Computed values

* tetragonal Rb2HgS2 (space group I4/mmm, #139): r2SCAN+rVV10 atomic volume 36.8 Å³ per atom
* tetragonal FeO (ferrous oxide) (space group P42/mmc, #131): HSE06 atomic volume 12.1 Å³ per atom [experiment: FeO (R-3m): volume 10.04 Å³/atom (12 K, diffraction)]
* EuTe (space group P63/mmc): r2SCAN+rVV10 density ρ 5.40 g/cc, energy relative to the most stable decomposition products 222 meV per atom, cohesive energy 4.20 eV atom⁻¹, DOS at EF 0.04 per eV per atom [experiment: EuTe (Fm-3m): density 6.48 g/cm³]
* orthorhombic HfPtGe (space group Pnma, #62): r2SCAN heat of formation -0.97 eV atom⁻¹
* tetragonal La3Bi3Te2 (space group I4/mmm, #139), wavelength: 633, thickness: 10: r2SCAN, from the optical spectrum plasma frequency of the Drude term 4.25 eV
* tetragonal RaBaFe4O8 (space group P-4, #81): r2SCAN+U highest magnetic moment on any atom 3.70 μB, μ_0M_s 0.00 T, ferromagnetic stabilization energy relative to the lowest competing magnetic order -312 meV per magnetic atom
* TiNF (space group Imma): HSE06 atomic volume 12.6 Å³ per atom
* LuCo4P3 (space group P4/mmm): r2SCAN K0 193 GPa
* tetragonal Lu3UN4 (space group I4/mmm, #139): r2SCAN highest magnetic moment on any atom 1.29 μB, μ_0M_s 0.00 T, unsigned degree of spin polarisation at EF 0.0 %, ferromagnetic stabilization energy relative to the lowest competing magnetic order -49 meV per magnetic atom
* HfNbTi2O8 (space group Cmm2): SCAN (remark: doubtful: it includes the strain energy of another functional's geometry) heat of formation -3.38 eV atom⁻¹
* perovskite caesium cadmium fluoride: r2SCAN+rVV10 atomic volume 17.6 Å³ per atom
* orthorhombic MgMoB3 (space group Cmcm, #63), spin polarization neglected: r2SCAN heat of formation -0.28 eV atom⁻¹
* KNb3S6 (space group P6322), wavelength: 555, thickness: 200: r2SCAN a* (CIE 1976 L*a*b*) 0.00, b* component in CIE L*a*b* color space -10, metric chroma (C*) 10, solar-weighted absorptance of a planar surface 73 %, light transmittance τv of a layer of thickness 200 nm under daylight illumination 20 %, photon-energy span of the hyperbolic band 0.58 eV
* wurtzite beryllia (space group P63mc, #186): derived from r2SCAN and from AFQMC on cohesion (with the RPA's size correction) volumetric cohesive energy from auxiliary-field quantum Monte Carlo 0.905 eV/Å³
* hexagonal Ta2WN3 (space group P-6m2, #187): PBEsol frequency of the lowest Γ-point optical mode (negative values denote imaginary frequencies) 118.2 cm-1
* tetragonal Ba2CrSe2Br2 (space group I4/mmm, #139): r2SCAN+rVV10 density ρ 5.01 g/cc, energy relative to the most stable decomposition products 57 meV per atom, cohesive energy 4.30 eV atom⁻¹
* LuMg2Ga2 (space group I4/mmm): r2SCAN highest Γ-point phonon frequency without LO–TO splitting 318 cm-1, frequency of the lowest-lying optical mode 91 cm-1, frequency ω for in-phase motion of lutetium and its periodic copies 66 cm-1
* rhombohedral MgCrF6 (space group R-3, #148): PBE density ρ 2.96 g/cc, energy relative to the most stable decomposition products -38 meV per atom, cohesive energy 4.44 eV atom⁻¹, DOS at EF 0.54 per eV per atom
* moissanite-6H (carborundum), (11-20) biaxial strain, ε∥ = +2.4%, ε⊥ = 0: PBEsol ΔE vs. the undeformed cell 20.43 meV per atom, average in-plane stress (σxx + σyy)/2 (tensile > 0) 12.64 GPa
* triclinic CHN2Cl2 (space group P-1, #2): r2SCAN+D4 density ρ 1.93 g/cc
* Na2Ba2SnO5 (space group P-4m2): r2SCAN magnetic moment 0.00 μB/atom
* tetragonal NaAlSi (space group P4/nmm, #129), external pressure of 2 GPa: LDA N(E) within ~0.2 eV of EF 0.156 states/eV per atom
* Na2LiInP2 (space group Ibam): r2SCAN+rVV10 density ρ 3.04 g/cc, cohesive energy 2.85 eV atom⁻¹
* rhombohedral Li2ZrMoO6 (space group R3, #146): PBE static dielectric constant ε0 36.7